Task: estimate the DFT-r2SCAN result for α-GeTe (#160) (+1% strain applied along the [11-20] axis).
Answer: lattice constant a 4.190 Å, c-axis lattice parameter 10.99 Å, crystallographic density Dx 5.934 g cm⁻³, nearest-neighbor distance averaged over all atoms 2.808 Å, shortest Ge nearest-neighbour distance 2.808 Å and distance from germanium to the furthest atom in its first coordination sphere 3.301 Å
When unstrained GeTe (R3m) is measured, a = 4.173, c = 10.691 Å (300 K, diffraction) and the density is 6.14 g/cm³.